formula; symmetry; system; functional; volume [Å³ per atom]; measured
cubic Al₆CuRu; Fm3̄m; -; HSE03; 14.4; -
Nb4VMo5; P4/mmm; -; r²SCAN; 16.2; -
rhombohedral Ag₂CuInLa₄; R3̄m; -; BEEF-vdW; 28.5; -
Ce2Ac3UN6; C2/m; -; r²SCAN; 17.9; -
NbMo2PtTe8; P2/m; -; rev-vdW-DF2; 26.3; -
cubic C₂InSnY₆; Fm3̄m; -; r²SCAN+SOC; 23.5; -
C5N4; R3c; at 3 GPa; r²SCAN+D3(BJ); 11.9; -
tetragonal AgPdZn; I4mm; -; r²SCAN; 15.2; -
trigonal C₆Si₅Sn; P3m1; -; r²SCAN; 11.2; -
stannite-type Cu₂GeTe₄Zn; -; -; r²SCAN; 27.2; -
V; Im-3m; -; rev-vdW-DF2; 13.2; volume = 13.83 Å³/atom (diffraction)
monoclinic BBaBiSe₄; C2/m; -; r²SCAN+rVV10; 28.0; -
Cu2CdSiS2Se2; C2; -; LDA; 19.8; -
trigonal Cl₆IrKMg; P3̄1c; -; r²SCAN+rVV10; 25.9; -
Pt2SnVSe6; Pnnm; -; r²SCAN+rVV10; 21.9; -
tetragonal WZr₈; I4/mmm; -; GGA-PBEsol; 21.2; -